Computed values

C₆H₁₀O (P2₁2₁2₁, No. 19) / r²SCAN+rVV10 / formation energy relative to the convex hull: 100 meV/atom / cohesive energy E_c: 4.50 eV atom⁻¹ / volumetric mass density: 1.23 g/cm³
V₃Ag₂ (I4/mmm, No. 139) / LDA / DOS near E_F (about ±0.2 eV): 0.791 states/eV per atom
Fe replacing Al or Ga at the interface of AlAs grown on GaAs(001), 1.56×10¹⁴ per cm² / r²SCAN / substitutional impurity energy on the gallium site in the bulk region of GaAs, referenced to the principal interface site: -0.01 eV / relative energy when substituting for Ga in the 8th GaAs atomic layer (main interface site = 0): -0.01 eV / E(Ga site, 4th atomic layer of GaAs) − E(main interface site): 0.00 eV / E(Ga site, 2nd GaAs atomic layer) − E(main interface site): 0.00 eV / energy on the Al site in the first atomic layer of AlAs relative to the main interface site: 0.01 eV / substitutional impurity energy on the aluminum site in the bulk region of AlAs, referenced to the principal interface site: 0.04 eV
Bi₂MoO₄(TeO₃)₂ (C2/c, No. 15) / r²SCAN+rVV10 / electron effective mass parallel to the layers: 1.3 mₑ / m*_DOS (electrons): 3.0 mₑ / effective density of states in the conduction band at room temperature: 1.3e+20 per cm³ / gap to the next-higher conduction band: 0.15 eV / m_h*: 2.2 mₑ / in-plane m_h*: 2.5 mₑ
LaY₂ZrO (P4/mmm, No. 123) / r²SCAN / DOS spin polarization at E_F: -9 %
NaRhSe₂ (R3m, No. 160), on the lattice of AgRhSe2 / rSCAN / theoretical energy gap: 0.97 eV
Be₃Sn₂P₄Se (P222, No. 16) / r²SCAN / theoretical smallest valence-to-conduction band separation at the same k-point: 1.60 eV
MgInAlTe₄ (I4̄, No. 82) / HSE06 / theoretical energy gap: 2.18 eV
o-hafnium(IV) oxide (Pca2₁, No. 29), Zr–Ta defect pair (Zr_Hf–Ta_Hf) / HSE06 (remark: some electrons of Ta_Hf–Zr_Hf(-4) may be the host's own; some electrons of Ta_Hf–Zr_Hf(-5) may be the host's own; Ta_Hf–Zr_Hf(-5) may not be converged) / (4-/5-) transition level above the valence band: 5.65 eV / (4-/5-) transition level below the conduction band: 0.44 eV
SnGeSe₃ (P2₁/c, No. 14) / r²SCAN+rVV10 shifted to the HSE06 gap / refractive index at 589 nm in a direction 7° from the a axis: 3.61 / b-axis refractive index at 589 nm: 3.63 / principal refractive index at 589 nm (axis nearly normal to the ab plane): 3.83
Pt₅Zn (C2/m, No. 12) / r²SCAN / shear modulus: 73.0 GPa / Young's modulus of elasticity: 199 GPa / Poisson ratio: 0.36 / volumetric mass density: 19.2 g/cm³ / K: 245 GPa / Ranganathan–Ostoja-Starzewski anisotropy index: 0.35
In₂UCl₄F₂ (C2/m, No. 12) / r²SCAN+rVV10 / electron occupation of the 5s subshell per indium atom: 1.9 / centroid of the occupied In 5s PDOS (E_VBM = 0): -2.62 eV / electron occupation of the 5p subshell per indium atom: 0.5 / centroid of the occupied In 5p PDOS (E_VBM = 0): -4.06 eV / electron occupation of the 6d subshell per uranium atom: 1.4 / centroid of the occupied U 6d PDOS (E_VBM = 0): -4.95 eV
C16H16BLiO20 (I-4) / r²SCAN+rVV10 shifted to the HSE06 gap / lowest photon energy with direct absorption coefficient α_dir ≥ 1 μm⁻¹: 5.51 eV / theoretical absorption edge offset above E_g: 0.05 eV / lowest photon energy with direct absorption coefficient α_dir ≥ 10 μm⁻¹: 6.41 eV / optical absorption coefficient for vertical transitions at a wavelength of 589 nm: 0.00 per μm / photovoltaic efficiency limit of a 0.5 μm film from direct optical transitions: 0.0 %
GaSb (gallium(III) antimonide), Si–Si defect pair (Si_Sb–Si_Sb) / HSE06 / E_bind (isolated defects minus complex) for (Si_Sb-Si_Sb)′′ from Si_Sb′ + Si_Sb′: -0.25 eV
RuPd₂Pt₉ (P4/mmm, No. 123) / r²SCAN / electric field gradient V_zz at Ru: 1.13 ×10²¹ V/m² / modulus of the ruthenium nuclear quadrupole coupling e²Qq/h: 12.5 MHz / highest pure quadrupole resonance frequency of ruthenium: 3.74 MHz / electric field gradient V_zz at Pd: -0.66 ×10²¹ V/m² / Pd quadrupolar asymmetry parameter η_Q: 0.14
Ni₄Cu₂Si₇ (C2/m, No. 12) / r²SCAN / interband imaginary permittivity ε″ at 0.5 eV: 41 / interband imaginary permittivity ε″ at 0.75 eV: 32 / interband imaginary permittivity ε″ at 1 eV: 39 / interband imaginary permittivity ε″ at 1.25 eV: 32 / interband imaginary permittivity ε″ at 1.5 eV: 20 / interband imaginary permittivity ε″ at 2 eV: 16
cubic SrTiO3 (Pm-3m) / N12 / theoretical maximum bandgap in the neighbourhood of the Fermi energy: 1.775 eV / theoretical gap between the highest occupied and lowest unoccupied levels: 1.775 eV; vs observed: band gap = 3.2 eV (bulk)
Zr₃Ni₃Sb₄ (I4̄3d, No. 220), at 600 K / r²SCAN / median mean free path of heat carriers: 14 nm / median group velocity of heat-carrying phonons: 2.6 km/s / median phonon scattering time for heat-carrying modes: 4.8 ps
Na₃AgS₂ (Ibam, No. 72), at 300 K / r²SCAN / lattice heat conductivity: 1.8 W m⁻¹ K⁻¹ / lattice contribution to thermal conductivity in the isotopically pure limit: 1.8 W m⁻¹ K⁻¹ / lattice thermal conductivity including grain-boundary scattering (100 nm grains): 1.4 W m⁻¹ K⁻¹ / thermal diffusivity α (lattice only): 1.1 mm²/s / isochoric heat capacity Cv: 1.69 MJ/(m³ K) / heat-capacity-weighted relative anharmonic linewidth (% of phonon frequency): 4.3
Cd₂GeSe₄ (C2, No. 5) / MN12-SX / theoretical energy gap: 1.72 eV
Hf₃Ge₂P (Immm, No. 71) / r²SCAN / R(450 nm): 51 % / R(550 nm): 47 % / R(633 nm): 46 % / R(650 nm): 46 %
VIrSi (P6̄m2, No. 187) / r²SCAN / electric field gradient V_zz at V: -3.12 ×10²¹ V/m² / V quadrupolar asymmetry parameter η_Q: 0.00 / modulus of the vanadium nuclear quadrupole coupling e²Qq/h: 3.92 MHz / highest pure quadrupole resonance frequency of vanadium: 0.839 MHz / electric field gradient V_zz at Si: 6.19 ×10²¹ V/m² / Si quadrupolar asymmetry parameter η_Q: 0.00
Ag₃Ru₄Te₈SBr (P2₁, No. 4) / Meep, on r²SCAN+rVV10 with the gap of HSE06 / WGP extinction ratio at 365 nm: 51.0 dB / wire-grid transmission for the passed polarisation at 365 nm: 59 %
pyrochlore Lu2V2O7 (Fd-3m), at 2 GPa / GGA-PBEsol / DOS spin polarization near E_F: 97.70 % / highest spin magnetic moment among all atomic sites: 0.999 μ_B; vs observed: Lu2V2O7 (Fd-3m) at ambient pressure: ordered moment = 0.97 μB (powder, for V, 5 K, SQUID saturation moment per V)
C₁₆H₁₂Mn₃N₂O₁₆ (P1̄, No. 2) / r²SCAN+rVV10 / m_e*[100]: 1.6 mₑ / electron mass 18° off the c-axis: 29 mₑ
MoRu₆Al₅ (Cmmm, No. 65) / r²SCAN / Re(ε) at 633 nm: 13 / imaginary part of the dielectric constant at a wavelength of 633 nm: 18
Cu (110) on a LaCuOSe (101) substrate / r²SCAN+rVV10 (remark: this method failed a lab check: work of separation) / work of separation W_sep: 1.30 J/m²
triclinic disilver dimolybdate / r²SCAN+rVV10 / unit cell dimension a: 6.074 Å / b-axis lattice constant: 7.394 Å / cell length c: 7.632 Å / angle between the b and c axes: 111.53 ° / unit cell parameter beta: 92.20 ° / lattice angle γ: 114.18 °; vs observed: a = 6.091, b = 7.459, c = 7.667 Å (single crystal, 150 K, single-crystal XRD, on the paper's own axes)
TmZn₁₂ (I4/mmm, No. 139) / r²SCAN / total e–ph coupling constant: 0.29 / percentage of the electron-phonon coupling constant λ from the three lowest branches: 20 % / superconducting T_c without 4f moments: 0.00 K / SC transition temperature including gap anisotropy in the absence of 4f moments: 0.00 K / electronic specific heat coefficient γ including electron-phonon enhancement: 6.8 mJ/(K² mol of formula units) / D(E_F) including both spins: 0.17 per eV per atom
In₂(C₂O₄)(SeO₃)₂·4H₂O (P1̄, No. 2), electrons / HSE06 + spin-orbit coupling (remark: The electrons are so heavy that they may hop rather than move in bands, which the calculation assumes) / Seebeck coefficient at 900 K and a carrier concentration of 1e+18 cm⁻³: -748 μV/K / Seebeck coefficient at 900 K and a carrier concentration of 1e+19 cm⁻³: -550 μV/K / Seebeck coefficient at 900 K and a carrier concentration of 1e+20 cm⁻³: -350 μV/K / Seebeck coefficient at 900 K and a carrier concentration of 1e+21 cm⁻³: -142 μV/K
K4MgBr6 (R-3c) / r²SCAN+rVV10 / conduction-band effective mass: 0.37 mₑ
ZrPd₂CoSi₄ (Pm, No. 6) / LDA (remark: doubtful: it includes the strain energy of another functional's geometry) / E_f: -0.59 eV atom⁻¹